Calculated properties

Q: What does GGA-PBEsol give for MnTiVS$_{4}$ (#8)?
A: The cell parameter a is 12.21 angstrom, the lattice parameter b is 3.240 angstrom, the c lattice constant is 5.819 angstrom, the mass density is 4.514 g/cm³, the nearest-neighbor distance averaged over all atoms is 2.313 angstrom and the ∠(a, c) of the conventional cell is 115.7 °.

Q: What does r²SCAN give for Li$_{4}$PdSbO$_{6}$ (#5)?
A: The magnitude of the Pd spin magnetic moment with spin-orbit coupling is 0.55 Bohr magnetons.

Q: What does r2SCAN+rVV10 give for SrPbSnBr$_{6}$ (#102)?
A: The volume per atom is 37.4 A^3/atom.

Q: What does r²SCAN give for MnCo$_{2}$Ni$_{5}$ (#42)?
A: The bulk elastic modulus is 200 GPa.

Q: What does r2SCAN+rVV10 give for Bi(N$_{3}$)$_{3}$ (#2)?
A: The elastic tensor component C$_{45}$ is 1.7 GPa, the elastic tensor component C$_{46}$ is -5.5 GPa and the elastic tensor component C$_{56}$ is -3.2 GPa.

Task: estimate the r²SCAN result for Zr3CoN (Cmcm).
Answer: mass density 7.12 g/cm³, decomposition energy (negative if stable) -8 meV atom⁻¹, cohesive energy 6.28 eV per atom and electronic density of states at the Fermi level N(E$_{F}$) 0.43 per eV per atom

Q: What does r2SCAN+rVV10 shifted to the HSE06 gap give for SrLaAsTe (R3m)?
A: The calculated absorption edge offset above E$_{g}$ is 0.49 eV, the direct absorption edge (α = 10 μm⁻¹) is 2.05 eV, the direct optical absorption coefficient α at λ = 589 nm is 12 per μm and the ideal solar cell efficiency for a 0.5 μm thick absorber with direct absorption only is 17.7 %.

Q: What does HSE give for wurtzite InAs (uniaxial strain ∥ [0001]: -0.8%)?
A: The calculated band gap E$_{g}$ is 0.49 eV.
Experiment gives InAs (wurtzite, P63mc) a band gap of 0.48 eV (nanostructure, 10 K, polarized photocurrent spectroscopy).

Task: estimate the r2SCAN + SOC result for valence-band holes in TeSeO$_{4}$ (#9).
Answer: Seebeck coefficient at 600 K and a carrier concentration of 1e+18 cm⁻³ 759 μV/K, Seebeck coefficient at 600 K and a carrier concentration of 1e+19 cm⁻³ 560 μV/K, Seebeck coefficient at 600 K and a carrier concentration of 1e+20 cm⁻³ 362 μV/K and Seebeck coefficient at 600 K and a carrier concentration of 1e+21 cm⁻³ 166 μV/K

Q: What does HSE give for Ba2EuNbO6 (C2/c)?
A: The calculated band gap E$_{g}$ is 3.71 eV.

Task: estimate the r²SCAN result for Sc$_{11}$Co$_{4}$Ga$_{9}$ (#65).
Answer: calculated band gap E$_{g}$ 0.00 eV

Q: What does r2SCAN+rVV10 give for F-43m AlP(110) on P-3m1 MgBr2(0001)?
A: The W$_{sep}$ is 0.164 J/m2, the shortest film–substrate distance is 3.61 angstrom and the interface dipole potential step ΔV is 0.126 eV.

Q: What does r2SCAN+rVV10 shifted to the HSE06 gap give for Rb5Br4Cl (I4/mmm)?
A: The direct absorption edge (α = 1 μm⁻¹) is 5.61 eV, the calculated absorption edge offset above E$_{g}$ is 0.04 eV, the direct absorption edge (α = 10 μm⁻¹) is 6.45 eV, the direct optical absorption coefficient α at λ = 589 nm is 0.00 per μm and the ideal solar cell efficiency for a 0.5 μm thick absorber with direct absorption only is 0.0 %.

Q: What does r2SCAN+U give for SrMnF$_{6}$ (#148)?
A: The formation energy from the elements is -3.23 eV per atom.

Task: estimate the r2SCAN+rVV10 result for GaSiS$_{3}$ (#162).
Answer: elastic tensor component C$_{11}$ 157 GPa, elastic tensor component C$_{12}$ 50.2 GPa, elastic tensor component C$_{13}$ 7.2 GPa, elastic tensor component C$_{33}$ 34.5 GPa, elastic tensor component C$_{44}$ 5.1 GPa and elastic tensor component C$_{15}$ 1.4 GPa

Task: estimate the AK13 result for InWN$_{3}$ (#26) ((001) in-plane biaxial strain of +3%, no out-of-plane cell relaxation).
Answer: 50th-percentile optical transition energy 4.068 eV

Q: What does r²SCAN give for SrAuO$_{2}$ (#65)?
A: The mass density is 8.418 g/cm³, the nearest-neighbor distance averaged over all atoms is 2.189 angstrom, the cell parameter a is 7.461 angstrom, the lattice parameter b is 9.959 angstrom, the c lattice constant is 3.362 angstrom and the average distance from the Au site to its first coordination shell is 2.075 angstrom.

Q: What does r2SCAN+rVV10 give for Cu$_{2}$MgI$_{4}$ (#164)?
A: The volume per atom is 29.6 A^3/atom.

Task: estimate the HSE result for Co$_{2}$AlGe (#225).
Answer: density of states within about 0.2 eV of the Fermi energy 0.210 states/eV per atom, spin polarisation near the Fermi level 11.01 % and largest local spin magnetic moment μ$_{spin}$ 0.969 Bohr magnetons

Task: estimate the r2SCAN+U result for PrNiO3 (Pnma) (remark: 4f moments left out).
Answer: relative change in magnetic moment per unit volumetric strain, (dM/M)/(dV/V) 1.37 and K 161 GPa

Q: What does r²SCAN give for LaFe$_{2}$Ga$_{2}$B (#123) (remark: With all its spins parallel, the crystal lies 37 meV per spin above this order in r2SCAN, which is far more than in the model. So its spins don't follow the model, and none of these values can be relied on)?
A: The mean local plus induced spin moment per Fe atom is 2.09 Bohr magnetons.

Q: What does r²SCAN give for Na$_{3}$AuIn$_{3}$O$_{8}$ (#12)?
A: The formation energy from the elements is -1.49 eV per atom.

Task: estimate the optB88-vdW result for HfTa (#227).
Answer: density of states within about 0.2 eV of the Fermi energy 1.649 states/eV per atom and mean Fermi speed 4.195 10⁵ m/s

Task: estimate the r²SCAN result for Ba2Ga2Ge (C2/m) (remark: metallic, and in good metals electrons carry most of the heat).
Answer: bulk modulus divided by modulus of rigidity 1.60, v$_{l}$ 3.46 km s⁻¹, shear sound velocity 2.02 km s⁻¹, average acoustic velocity 2.24 km s⁻¹, Debye temperature θ$_{D}$ 212 K and minimum phonon thermal conductivity 0.42 W/(m K)